| Crystal | Symmetry | System | Theory | Remark | Result | expt. |
|---|---|---|---|---|---|---|
| intermetallic V2Fe2Au | P4/mbm | - | r2SCAN | - | states at Fermi level with spin-orbit coupling 0.68 per eV per atom | - |
| Ba3LaBiS6 | R-3c | at 600 K | r2SCAN+rVV10 | - | lattice thermal conductivity 0.81 W/(m K); isotopically pure lattice thermal conductivity 0.81 W/(m K); lattice thermal conductivity in 100 nm grains 0.72 W/(m K); lattice thermal diffusivity 0.57 mm²/s; isochoric heat capacity 1.43 MJ/(m³ K); heat capacity weighted anharmonic linewidth percent of frequency 7.2 | - |
| monoclinic GeP | C2/m | - | r2SCAN0 | - | calculated least direct gap 2.69 eV | band gap 0.9 eV |
| intermetallic Ag4Zn8In | Pmm2 | - | r2SCAN | - | absorption of a small sphere in water (400 to 700 nm) 12 μm²/μm³; absorption of a small sphere in water (700 to 1350 nm) 2.5 μm²/μm³ | - |
| magnesium telluride MgTe | R3m | - | r2SCAN+rVV10 | - | calculated band gap 3.13 eV | MgTe (phase not stated): band gap 3.49 eV |
| intermetallic Ca2Pd2Zn(112) | Immm | - | r2SCAN | - | surface energy 0.89 J/m2 | - |
| Mn3ReO8 | P-3m1 | - | r2SCAN | - | formation energy -1.91 eV/atom | - |
| C5H11IN2OS | P-1 | - | r2SCAN+rVV10 | - | elastic constant (C45) -0.7 GPa; elastic constant (C46) 2.0 GPa; elastic constant (C56) 0.6 GPa | - |
| SrCo2GeAs | I4mm | - | r2SCAN | - | log moment slope with log volume 1.93; hydrostatic bulk modulus 64.3 GPa | - |
| hafnium platinum nickel germanide Hf2PtNiGe2 | R3m | - | r2SCAN | - | hole mass (harmonic mean over directions) 0.503 m_e; shear modulus (Hill average) 77.23 GPa; Young's modulus (Hill average) 199.7 GPa; elastic constant C11 266.2 GPa; elastic constant C12 112.8 GPa | - |
| intermetallic U2Ti(0001) | P6/mmm | top layer a half-occupied layer of Ti, then 2 U | r2SCAN | - | outer atoms move out from slab middle (Ti) -0.15 Å | - |
| rubidium strontium lead antimonide Rb2SrPbSb2 | Ibam | - | r2SCAN+rVV10 | - | energy above hull 40 meV/atom; cohesive energy 2.71 eV/atom; density 4.64 g/cm³; formation energy with spin-orbit coupling -0.651 eV/atom | - |
| Mg3RuIr6ZnP6 | R-3m | - | PBEsol | - | density 10.92 g/cm³; energy above competing phases 31 meV/atom; states at Fermi level 0.23 per eV per atom | - |
| calcium lead chloride Ca2PbCl6 | P-31m | - | r2SCAN+rVV10 | - | mean Bader basin volume (Ca) 13.0 Å³; mean Bader basin volume (Pb) 24.6 Å³; mean Bader basin volume (Cl) 34.3 Å³ | - |
| lanthanum magnesium iridium oxide LaMgIrO6 | P312 | - | r2SCAN | has imaginary modes | most imaginary phonon frequency -25 cm-1 | - |
| magnesium molybdenum nitride Mg3MoN4 | P2/c | (10-1) surface plane | r2SCAN | - | surface energy 1.01 J/m2 | - |
| ordered InAs0.875Sb0.125 | R3 | - | r2SCAN | - | volume 26.8 Å³/atom | - |
| intermetallic La2IrPd | Amm2 | - | r2SCAN | metallic, and in good metals electrons carry most of the heat | electronic thermal conductivity by Wiedemann Franz at 300 K 31 W/(m K); bulk over shear modulus 3.91; longitudinal sound speed 3.40 km/s; transverse sound speed 1.49 km/s; mean sound speed 1.68 km/s; Debye temperature 172 K; minimum lattice thermal conductivity 0.42 W/(m K) | - |
| niobium iridium germanide NbIrGe | Pnma | - | r2SCAN | - | electrons per atom (filled shells, Ge 4p) 2.9; band centre from the Fermi level (filled shells, Ge 4p) -4.63 eV | - |
| hexagonal FeGe | P6/mmm | - | r2SCANh | - | spin moment of Fe 2.80 μB | ordered moment 1.67 μB (hexagonal, for Fe, 4.2 K) |
| magnesium vanadium oxide MgVO3 | Cmcm | - | HSE06 | - | calculated least direct gap 4.25 eV; density 2.96 g/cm³; energy above competing phases -47 meV/atom | - |
| Ge3Sb4 | R-3m | - | rev-vdW-DF2 | - | magnetic moment 0.00 μB/atom | - |
| C10H8As3O6Nb | C2 | - | r2SCAN+D3(BJ) | doubtful | hole mass (harmonic mean over directions) 6.576 m_e | - |
| intermetallic Mg8IrAu2 | C2/m | - | r2SCAN | - | elastic constant (C46) -0.2 GPa | - |